## Ti4TaRh5 (P4/mmm, tetragonal)
r2SCAN results
volume: 15 Å³/atom

## ZrV2P (Cmcm, orthorhombic)
r2SCAN results
interband ε2 (3 eV): 18
interband ε2 (5 eV): 9.3

## 1L-WSeTe/1L-PtTeSe
r²SCAN+rVV10 with HSE06 band edges results
remark: unreliable, as it has next to no gap; this method failed a lab check: barrier for holes
hole barrier from the lower sheet into the upper: -0.771 eV

## Cu2ZnSnS4 (Pmn21, orthorhombic), 119Sn Mössbauer effect
r2SCAN results
isomer shift against CaSnO3 or SnO2 (Sn): 1.61 mm/s
quadrupole splitting (Sn): -0.11 mm/s
field gradient Vzz (Sn): 1.26 ×10²¹ V/m²
field gradient's asymmetry (Sn): 0.30

## Ca5Rh3 (P63/mcm, hexagonal)
r2SCAN results
interband ε2 (3 eV): 11
interband ε2 (5 eV): 3.3

## C14 Laves phase HoTc2
r2SCAN results
remark: 4f levels left out
computed band gap: 0.0 eV

## CaAgSbTe3 (P21/m, monoclinic), Sb-on-Ca antisite defect, at the chemical potential limit most favorable to the defect
r²SCAN+rVV10 with HSE06 band edges results
formation energy with Fermi level at valence band top (charge +1): -0.28 eV
formation energy with Fermi level at valence band top (charge 0): 0.34 eV
formation energy with Fermi level at valence band top (charge -1): 1.23 eV

## Sr4SiGeO8 (F222, orthorhombic), applied [100]–[001] shear of +2.25%
HSE06 results
lowest optical phonon at the zone centre (negative if imaginary): 72.39 cm⁻¹

## Mn4CrF10 (R-3m, rhombohedral)
r²SCAN+U results
electron density of states mass: 0.55 m_e
effective density of conduction states at 300 K: 1e+19 per cm³
distance to the next conduction band of its spin: 0.12 eV
hole mass: 4.9 m_e
hole density of states mass: 7.8 m_e
effective density of valence states at 300 K: 5.5e+20 per cm³

## MnSiO3 (R-3, rhombohedral), biaxially strained by +1.6% in the (0001) plane, cell otherwise fixed
PBEsol+U results
computed band gap: 3.6 eV

## (100) CaPt2AlSi surface (P4/nmm, tetragonal), 8.3 Å thin film
HSE12 results
remark: doubtful: it includes the strain energy of another functional's geometry
surface energy: 1.1 J/m2

## Os3AlSi2 (P4/mmm, tetragonal)
r2SCAN results
interband ε2 (0.5 eV): 19
interband ε2 (0.75 eV): 6.5
interband ε2 (1 eV): 3.5
interband ε2 (1.25 eV): 2.3
interband ε2 (1.5 eV): 1.7
interband ε2 (2 eV): 1.6

## CsYNiCl6 (P312, trigonal)
r²SCAN+U+rVV10 shifted to the HSE06 gap results
refractive index at 589 nm (across c): 1.69
refractive index at 589 nm (along c): 1.68

## Ba2La2Se5 (Cmce, orthorhombic)
HSE06 results
computed band gap: 2.2 eV

## Ca5Pa3N8 (R-3m, rhombohedral)
r2SCAN results
states at the Fermi level: 0.47 per eV per atom

## KYP4O12 (P21, monoclinic)
r2SCAN results
strongest Raman line: 1183 cm-1
strongest Raman line percent of area: 21
strongest Raman line efficiency: 39 ×10⁻⁹ per cm per sr
total Raman efficiency: 180 ×10⁻⁹ per cm per sr
mean electronic permittivity: 2.58

## B2 MnPd, (001) in-plane biaxial strain of -1.2%
OFR2 results
remark: not the ground state; doubtful
energy relative to the unstrained cell: -4.056 meV/atom

## AgNpTiO6 (P-31c, trigonal)
r2SCAN results
field gradient Vzz (Ag): 0.65 ×10²¹ V/m²
field gradient's asymmetry (Ag): 0.00
field gradient Vzz (Ti): 1.19 ×10²¹ V/m²
field gradient's asymmetry (Ti): 0.00
quadrupole coupling size (Ti): 7.11 MHz
highest NQR line (Ti): 1.52 MHz

## 6H-SiC (P63mc), +1.6% biaxial strain in the (0001) plane
r2SCAN results
remark: without LO-TO splitting
highest zone-center phonon: 939 cm-1
observed: unstrained SiC (3-layer polytype, F-43m): highest zone-centre phonon = 795 cm⁻¹ (Raman)

## Sr7Au5 (C2/m, monoclinic)
r2SCAN results
states at the Fermi level per eV per atom of its element (Sr 4d): 0.48
states at the Fermi level per eV per atom of its element (Au 5d): 0.020

## Hg2MnTe3 (P3m1)
r²SCAN+rVV10 results
electrons per atom (filled shells, Hg 5d): 10
band centre from the valence band top (filled shells, Hg 5d): -6.98 eV
electrons per atom (filled shells, Mn 3d): 5.4
band centre from the valence band top (filled shells, Mn 3d): -3.32 eV
electrons per atom (filled shells, Te 5s): 1.9
band centre from the valence band top (filled shells, Te 5s): -11.27 eV

## cubic Hf3N4 (I-43d, cubic), +1.5% [110] uniaxial strain
r2SCAN results
lowest optical phonon at the zone centre (negative if imaginary): 88.12 cm⁻¹
mean electronic relative permittivity: 10.05
long-wavelength refractive index (mean over directions): 3.170

## Sc4Rh3Ge (Pmmm, orthorhombic)
r2SCAN results
electrons per atom (filled shells, Ge 4p): 3.2
band centre from the Fermi level (filled shells, Ge 4p): -3.24 eV

## Zr3RhGa5 (P-62m, hexagonal)
rev-vdW-DF2 results
computed band gap: 0.0 eV